r2SCAN with spin–orbit coupling predicts that cubic PtGeSe (space group P2_13, no. 198) has a r2SCAN gap with the coupling of 0.81 eV. PET-OMAD-S (machine-learned potential) gives orthorhombic SrS3 (space group Aea2, no. 41) (remark: without LO-TO splitting) a highest zone-center phonon frequency of 470 cm⁻¹. r²SCAN predicts that trigonal Ga4NP2Sb (space group P3m1, no. 156) (remark: without LO-TO splitting) has a highest zone-center phonon frequency of 601 cm⁻¹. r²SCAN gives SrMg2Zn4 (space group I4/mmm) a calculated band gap of 0.00 eV. r2SCAN shifted to the HSE06 gap gives monoclinic CaEu(CN2)Cl2 (space group Cm, no. 8) an onset of direct absorption at 1 per μm of 3.47 eV, a calculated onset above band gap of 0.08 eV, an onset of direct absorption at 10 per μm of 3.56 eV, a direct absorption at 589 nm of 0.00 per μm and an efficiency of an ideal solar cell 0.5 μm thick by direct absorption of 1.4 %. GGA-PBEsol predicts that orthorhombic FeCoNi5 (space group Imm2, no. 44) has a density of 9.228 g/cm³, a mean distance to the nearest neighbour of 2.442 Å, a lattice constant a of 2.449 Å, a lattice constant b of 3.475 Å, a lattice constant c of 17.26 Å and a mean distance from the Co site to its 12 nearest neighbours of 2.459 Å. r2SCAN with HSE06 band edges predicts that a Ga monovacancy in tetragonal ZnGa2Se4 (space group P-42m, no. 111) (defect formation energy minimized over growth conditions) (remark: further charges may be stable) has a formation energy with Fermi level in mid gap of 1.78 eV. PET-OMAD-S (machine-learned potential) predicts that monoclinic InBiO4 (space group P2/c, no. 13) (+3% biaxial (001) strain at constant perpendicular cell length) has an energy relative to the unstrained cell of 20.61 meV/atom and a mean in-plane stress, positive in tension of 7.736 GPa. r²SCAN gives RbBi(SO4)2 (space group R-3) an electrons per atom (filled shells, Rb 4p) of 6.0, a band centre from the valence band top (filled shells, Rb 4p) of -8.00 eV, an electrons per atom (filled shells, Bi 6s) of 1.9, a band centre from the valence band top (filled shells, Bi 6s) of -8.07 eV, an electrons per atom (filled shells, Bi 6p) of 1.1 and a band centre from the valence band top (filled shells, Bi 6p) of -5.31 eV. HSE gives monoclinic ordered Cs0.4Na0.6Br (space group C2/m, no. 12) a calculated band gap of 5.24 eV. r2SCAN+rVV10 gives orthorhombic ordered GaSb0.25As0.25P0.5 (space group Pmn2_1, no. 31) a density of 4.95 g/cm³, an energy above competing phases of 43 meV/atom and a cohesive energy of 3.51 eV/atom. r²SCAN predicts that hexagonal YMgAu (space group P-62m, no. 189) has a volume of 22.6 Å³ per atom. r2SCAN+rVV10 gives amorphous Zn0.8W0.2O1.4 (remark: a learned potential made the glass; this method failed its lab check; its conductivities tend to be low) a Allen-Feldman thermal conductivity (600 K) of 0.688 W/(m K). r2SCAN+DMFT at 600 K with a fixed double counting gives hexagonal Ti4Mn2SiC5 (space group P6_3/mmc, no. 194) (double counting: fixed, bands: r2scan, kelvin: 600) a magnetic ions' share of the states at the poorer edge of the gap by DMFT, taken as 0 if there is no gap or a wide band sets it of 0.00 %. r2SCAN+rVV10 gives Bi2O2Se(103) [I4/mmm] deposited on PbS(110) [Fm-3m] a work of separation of 0.643 J/m², a shortest distance across of 2.35 Å and an interface dipole of -0.106 eV. r²SCAN gives AlB2-type HfB2 (space group P6/mmm, no. 191) a mean linear thermal expansion (100 K) of 1.8 ppm/K, a mean linear thermal expansion (200 K) of 3.6 ppm/K, a mean linear thermal expansion (300 K) of 5.0 ppm/K, a mean linear thermal expansion (400 K) of 5.9 ppm/K, a mean linear thermal expansion (500 K) of 6.4 ppm/K and a mean linear thermal expansion (700 K) of 6.9 ppm/K. Measurements on HfB2 (P6/mmm) find a linear thermal expansion coefficient of 5.5 10⁻⁶/K (AlB2 type, 298 to 1273 K). vdW-DF3-opt2 predicts that rhombohedral CsRhSe2 (space group R-3m, no. 166) has a formation energy of -0.72 eV per atom. HSE06 with spin–orbit coupling predicts that p-type transport in monoclinic La2Zr2O7 (space group C2/m, no. 12) has a highest power factor over relaxation time (300 K) of 17 ×10¹⁰ W/(m K² s), a highest power factor over relaxation time (600 K) of 24 ×10¹⁰ W/(m K² s) and a highest power factor over relaxation time (900 K) of 26 ×10¹⁰ W/(m K² s). r²SCAN gives wurtzite AlN (space group P6_3mc, no. 186) a bulk modulus of 212 GPa. Experiment gives it a bulk modulus of 208 GPa (wurtzite, powder, high-pressure XRD). HSE predicts that monoclinic ordered Hf0.75Zr1.25S (space group Cm, no. 8) has a volume of 19.7 Å³ per atom. r2SCAN+rVV10 predicts that triclinic C7H8BBrO3 (space group P-1, no. 2) has an electrons per atom (filled shells, O 2p) of 4.7, a band centre from the valence band top (filled shells, O 2p) of -4.74 eV, an electrons per atom (filled shells, Br 4p) of 5.0 and a band centre from the valence band top (filled shells, Br 4p) of -2.50 eV. r2SCAN+rVV10 gives Rb2ZnSiO4 (space group I-4) a formation energy of -2.35 eV per atom. r²SCAN predicts that CuPd3Se6 (space group R3) has a bulk modulus of 96 GPa. vdW-DF-C09 gives Zr2CrWTa4C8 (space group P-1) (+3% biaxial strain in the (001) plane) a calculated band gap of 0.00 eV. r²SCAN predicts that the (010) surface of orthorhombic Ba2PtAu2 (space group Cmcm, no. 63) has a surface energy of 0.28 J/m². rVV10 gives monoclinic TeBr3 (space group Cm, no. 8) (P = 1.5 GPa) a calculated band gap of 1.82 eV. GGA-PBEsol gives tetragonal ordered AgCl0.75Br0.25 (space group I-42m, no. 121) (uniaxial strain ∥ [001]: +0.75%) an energy relative to the unstrained cell of 0.018 meV/atom and a uniaxial stress, positive in tension of 0.030 GPa. r²SCAN predicts that the 189Os Mössbauer effect in monoclinic BaSr2OsO6(O2) (space group P2/m, no. 10) has an isomer shift against a source of ¹⁸⁹Ir (Os) of -2.65 mm/s. GGA-PBEsol gives Cd5Be3Se4Te4 (space group R3m) a formation energy of -0.38 eV per atom. r2SCAN+rVV10 with HSE06 band edges gives a Se monovacancy in rhombohedral ordered BaSe0.5S0.5 (space group R-3m, no. 166) (remark: further charges may be stable) a transition level above valence band (+2/+1) of 1.65 eV, a transition level below conduction band (+2/+1) of 1.25 eV, a transition level above valence band (+1/0) of 2.87 eV and a transition level below conduction band (+1/0) of 0.03 eV. r²SCAN gives rhombohedral CaZrAs2 (space group R3m, no. 160) an interband ε2 (3 eV) of 8.6 and an interband ε2 (5 eV) of 8.9. r2SCAN+U predicts that orthorhombic Ba2Co(SeO3)2Cl2 (space group Pnnm, no. 58) (calculated at 300 K) has a median free path (heat carriers) of 9.1 nm, a median speed (heat carriers) of 2.0 km/s and a median lifetime (heat carriers) of 4.4 ps.